Computed values

formula; symmetry; system; experimental value; functional; result
La4Sn3; I-43d, no. 220; -; -; a learned potential, quasi-harmonic to first order, at constant pressure, on a structure that the potential relaxed and DFT didn't; C_p at room temperature (MLIP) 172.9 J/(mol K)
CuIrRhSn; F-43m, no. 216; element: Sn; -; r2SCAN, harmonic, at constant volume; C_v (r2SCAN, harmonic, T = 298 K) 95.2 J/(mol K)
YGa2; P6/mmm; -; -; DFT (PBEsol); "frequency of the lowest Γ-point optical mode (negative values denote imaginary frequencies) 44.30 cm^-1; mean linear expansion coefficient α at room temperature 12.86 ppm/°C; α_⊥c(300 K) 11.42 ppm/°C; linear thermal expansion coefficient parallel to the c axis at room temperature 15.75 ppm/°C; Grüneisen parameter at room temperature 1.505; heat capacity at constant pressure (300 K) 73.32 J/(mol K)"
HgS; P63mc; -; HgS (phase not stated): standard entropy = 82 J/(mol K) (298 K); DFT (PBEsol); absolute entropy at 298.15 K 87.80 J/(mol K)
La7Lu; Fm-3m, no. 225; -; -; PBEsol, quasi-harmonic to first order, at constant pressure, with the electrons' part, if any; isobaric heat capacity C_p at room temperature (PBEsol) 207.2 J/(mol K)
Bi2CaMg2; P-3m1, no. 164; -; -; PET-OMAD-S (machine-learned potential); absolute entropy at 298.15 K 202.45 J/(mol K)
Os; P63/mmc; -; standard entropy = 32.635 J/(mol K) (hcp, 298.15 K); DFT (PBEsol); absolute entropy at 298.15 K 31.88 J/(mol K)
Al9Co3Y2; Cmcm, no. 63; -; -; r2SCAN, quasi-harmonic to first order, at constant pressure, with the electrons' part, if any; heat capacity at constant pressure at room temperature (r2SCAN) 316 J/(mol K)
tolovkite (IrSbS); P213; element: Sb; -; a learned potential, harmonic, on a structure that the potential relaxed and DFT didn't; "upper-to-lower edge frequency ratio of the lowest phonon band gap (machine-learning potential, 1 if no gap) 1.2; vibrational zero-point energy calculated with a machine learning force field 41.3 meV atom⁻¹; MLIP vibrational entropy S_vib at 298 K 81.6 J/(mol K); centroid of the Sb partial VDOS from a machine-learned force field (MLFF) 182 cm^-1; single-axis rms vibrational amplitude of antimony at 298 K with a machine learning interatomic potential 0.056 Å"
BiCaNa; Pnma, no. 62; element: Na; -; PBEsol, harmonic; "PBEsol first phonon gap edge ratio (upper/lower, 1 if gapless) 1; zero-point vibrational energy calculated with PBEsol 20.9 meV atom⁻¹; phonon entropy at 298 K calculated with the PBEsol functional 130.8 J/(mol K); constant-volume heat capacity at 298 K (PBEsol, harmonic approximation) 72.6 J/(mol K); PBEsol sodium phonon band center 124 cm^-1; PBEsol rms displacement of Na along one axis at 298 K 0.172 Å"
ordered Mg2Sn0.25Ge0.75; Pm-3m, no. 221; -; -; PET-OMAD-S (machine-learned potential); "mean linear expansion coefficient α at room temperature 18.04 ppm/°C; Grüneisen parameter at room temperature 1.481; heat capacity at constant pressure (300 K) 71.73 J/(mol K); absolute entropy at 298.15 K 96.00 J/(mol K)"
B2Rh3Tm; P6/mmm, no. 191; -; -; r2SCAN, harmonic, at constant volume; C_v (r2SCAN, harmonic, T = 298 K) 129.6 J/(mol K)
BaBeO6Si2; P2_1, no. 4; -; -; PBEsol, harmonic; "PBEsol first phonon gap edge ratio (upper/lower, 1 if gapless) 1.04; zero-point vibrational energy calculated with PBEsol 90.7 meV atom⁻¹; phonon entropy at 298 K calculated with the PBEsol functional 166 J/(mol K)"
half-Heusler TiRhSb; F-43m; -; -; PET-OMAD-S (machine-learned potential); "frequency of the lowest Γ-point optical mode (negative values denote imaginary frequencies) 205.0 cm^-1; mean linear expansion coefficient α at room temperature 8.812 ppm/°C; Grüneisen parameter at room temperature 1.770; heat capacity at constant pressure (300 K) 70.92 J/(mol K); absolute entropy at 298.15 K 93.87 J/(mol K)"
AlB2-type niobium diboride (NbB2); -; -; linear thermal expansion coefficient = 8 10⁻⁶/K, linear thermal expansion coefficient = 5.51 10⁻⁶/K (polycrystal, in the basal plane, 298 to 1023 K, high-temperature X-ray diffraction), linear thermal expansion coefficient = 8.5 10⁻⁶/K (powder, along c, 300 K, high-temperature X-ray diffraction), heat capacity = 48 J/(mol K) (hexagonal); DFT (PBEsol); "frequency of the lowest Γ-point optical mode (negative values denote imaginary frequencies) 434.4 cm^-1; mean linear expansion coefficient α at room temperature 5.593 ppm/°C; α_⊥c(300 K) 3.113 ppm/°C; linear thermal expansion coefficient parallel to the c axis at room temperature 10.55 ppm/°C; Grüneisen parameter at room temperature 1.698; heat capacity at constant pressure (300 K) 49.50 J/(mol K)"
chalcopyrite AgAlSe2; I-42d; -; -; PET-OMAD-S (machine-learned potential); "frequency of the lowest Γ-point optical mode (negative values denote imaginary frequencies) 22.79 cm^-1; mean linear expansion coefficient α at room temperature 7.054 ppm/°C; Grüneisen parameter at room temperature 0.781; heat capacity at constant pressure (300 K) 93.16 J/(mol K); absolute entropy at 298.15 K 153.36 J/(mol K)"